First-principles data

Measurements on CuGe2P3 (E1, F-43m) find a linear thermal expansion coefficient of 8.21 10⁻⁶/K. Measurements on CuGe2P3 (phase not stated) find a heat capacity of 130 J/(mol K) (300 K). DFT (r2SCAN) predicts that CuGe2P3 (Imm2) has a lowest optical phonon at the zone centre (negative if imaginary) of 85.31 cm⁻¹, a mean linear thermal expansion coefficient at 300 K of 6.461 10⁻⁶/K, a mean Grüneisen parameter at 300 K of 0.927, a heat capacity at constant pressure at 300 K of 131.76 J/(mol K) and an entropy at 298.15 K of 157.08 J/(mol K).
PBEsol+DMFT predicts that CoPdSn4 (P4/mmm) has an electronic heat capacity coefficient γ of 8.442 mJ/(mol K²).
DFT (r2SCAN) gives AgAl4La5 (P4/mmm) an energy above hull of 69 meV/atom, a cohesive energy of 4.05 eV/atom, a states at Fermi level of 0.50 per eV per atom, an unenhanced Sommerfeld coefficient of 11.9 mJ/(mol K²) and a density of 5.45 g/cm³.
PBEsol+DMFT gives ZrVNi2Ge4 (P4mm) (on the lattice of ZrTiNi2Ge4) an electronic heat capacity coefficient γ of 27.744 mJ/(mol K²).
DFT (r2SCAN) gives Al6Cu5Pd (Cmmm) an energy above hull of 41 meV/atom, a cohesive energy of 4.07 eV/atom, a states at Fermi level of 0.19 per eV per atom, an unenhanced Sommerfeld coefficient of 5.3 mJ/(mol K²) and a density of 6.18 g/cm³.
DFT (r2SCAN) predicts that AlCu4Zn3 (I4/mmm) has an energy above hull of 18 meV/atom, a cohesive energy of 3.10 eV/atom, a states at Fermi level of 0.21 per eV per atom, an unenhanced Sommerfeld coefficient of 3.92 mJ/(mol K²) and a density of 7.90 g/cm³.
DFT (r2SCAN) predicts that Ba2Ge3Sn (Fmmm) has an energy above hull of 103 meV/atom, a cohesive energy of 3.71 eV/atom, a states at Fermi level of 0.43 per eV per atom, an unenhanced Sommerfeld coefficient of 6.12 mJ/(mol K²), a density of 5.50 g/cm³ and a formation energy with spin-orbit coupling of -0.546 eV/atom.
PBEsol+DMFT gives B3N2VZr4 (R-3m) (in the Zr4VC3N2 lattice) an electronic heat capacity coefficient γ of 5.91 mJ/(mol K²).
DFT (r2SCAN) predicts that AlNi4Zr5 (P4/m) has an isochoric heat capacity (50 K) of 70 J/(mol K), an isochoric heat capacity (100 K) of 162 J/(mol K), an isochoric heat capacity (200 K) of 221 J/(mol K), an isochoric heat capacity (298 K) of 236 J/(mol K), an isochoric heat capacity (600 K) of 246 J/(mol K) and an isochoric heat capacity (1000 K) of 248 J/(mol K).
DFT (r2SCAN) gives nickel-tantalum-boron-phosphorus metallic glass (44 at.% Ni, 31 at.% Ta, 18 at.% B and 7 at.% P) (remark: a learned potential made the glass) a vibrational entropy at 300 K of 3.42 k_B per atom and a zero-point energy of 45.2 meV/atom.
r2SCAN+rVV10 gives BaNiSrZn (R3m) an energy above hull of 35 meV/atom, a cohesive energy of 2.79 eV/atom, a states at Fermi level of 0.54 per eV per atom, an unenhanced Sommerfeld coefficient of 5.12 mJ/(mol K²) and a density of 4.43 g/cm³.
In the lab, BeSe (F-43m) shows a density of 4.315 g/cm³ (sphalerite) and a bulk modulus of 92.2 GPa (zinc blende (B3), powder, 300 K). DFT (r2SCAN) predicts that zinc blende BeSe (F-43m) has a volume at 300 K of 17.41 Å³/atom, a density at 300 K of 4.20 g/cm³, a static bulk modulus of 80 GPa, a bulk modulus at 0 K of 78 GPa, a bulk modulus at 300 K of 77 GPa and a heat capacity at constant pressure at 300 K of 40.0 J/(mol K).
PBEsol, harmonic gives zinc blende GeSi a ratio of the lowest phonon gap's upper edge to its lower (1 if there is no gap) by PBEsol of 1.41, a zero-point energy by PBEsol of 47.6 meV per atom and a vibrational entropy at 298 K by PBEsol of 51.2 J/(mol K).
DFT (r2SCAN) predicts that O4PbRb4 (P-1) has an isochoric heat capacity (50 K) of 91.8 J/(mol K), an isochoric heat capacity (100 K) of 145.8 J/(mol K), an isochoric heat capacity (200 K) of 188.1 J/(mol K), an isochoric heat capacity (298 K) of 204.3 J/(mol K), an isochoric heat capacity (600 K) of 218.7 J/(mol K) and an isochoric heat capacity (1000 K) of 222.3 J/(mol K).
r2SCAN+rVV10 gives Ba2OSb2Zn2 (P63/mmc) an isochoric heat capacity (50 K) of 70.7 J/(mol K), an isochoric heat capacity (100 K) of 123.9 J/(mol K), an isochoric heat capacity (200 K) of 156.1 J/(mol K), an isochoric heat capacity (298 K) of 165.2 J/(mol K), an isochoric heat capacity (600 K) of 172.2 J/(mol K) and an isochoric heat capacity (1000 K) of 173.6 J/(mol K).
r2SCAN+rVV10 gives BiInY2 (Cmcm) an energy above hull of 23 meV/atom, a cohesive energy of 4.34 eV/atom, a states at Fermi level of 0.48 per eV per atom, an unenhanced Sommerfeld coefficient of 4.56 mJ/(mol K²), a density of 7.01 g/cm³ and a formation energy with spin-orbit coupling of -0.859 eV/atom.
DFT (r2SCAN) gives Cu3FeZn4 (P4/mmm) an energy above hull of 31 meV/atom, a cohesive energy of 2.85 eV/atom, a states at Fermi level of 0.32 per eV per atom, an unenhanced Sommerfeld coefficient of 6.00 mJ/(mol K²) and a density of 8.44 g/cm³.
PBEsol+DMFT gives ZrPdSb (Pnma) an electronic heat capacity coefficient γ of 3.201 mJ/(mol K²).
DFT (r2SCAN) predicts that CoCuNi (P3m1) has an energy above hull of 83 meV/atom, a cohesive energy of 4.36 eV/atom, a states at Fermi level of 0.69 per eV per atom, an unenhanced Sommerfeld coefficient of 4.89 mJ/(mol K²) and a density of 9.15 g/cm³.
DFT (r2SCAN) predicts that CuIrRh6 (C2/m) has an energy above hull of 20 meV/atom, a cohesive energy of 5.45 eV/atom, a states at Fermi level of 1.02 per eV per atom, an unenhanced Sommerfeld coefficient of 19.28 mJ/(mol K²), a density of 13.37 g/cm³ and a formation energy with spin-orbit coupling of 0.003 eV/atom.
r2SCAN, harmonic predicts that MgN2Zr (I41/amd) has a ratio of the lowest phonon gap's upper edge to its lower (1 if there is no gap) by r2SCAN of 1, a zero-point energy by r2SCAN of 68.1 meV per atom and a vibrational entropy at 298 K by r2SCAN of 68.0 J/(mol K).
DFT (r2SCAN) predicts that AlB6Ba7O18 (R-3) has an energy above hull of 11 meV/atom, a cohesive energy of 6.28 eV/atom, a states at Fermi level of 0.37 per eV per atom, an unenhanced Sommerfeld coefficient of 28.2 mJ/(mol K²) and a density of 4.77 g/cm³.
DFT (r2SCAN) predicts that C3Hf4Zn (P63/mmc) has an energy above hull of 37 meV/atom, a cohesive energy of 7.09 eV/atom, a states at Fermi level of 0.20 per eV per atom, an unenhanced Sommerfeld coefficient of 3.84 mJ/(mol K²), a density of 11.71 g/cm³ and a formation energy with spin-orbit coupling of -0.871 eV/atom.
PET-MAD, harmonic, at constant volume, on a structure that the potential relaxed and DFT didn't gives GeSb2Se6 (P-1) a harmonic heat capacity at 298 K by a learned potential of 216.0 J/(mol K).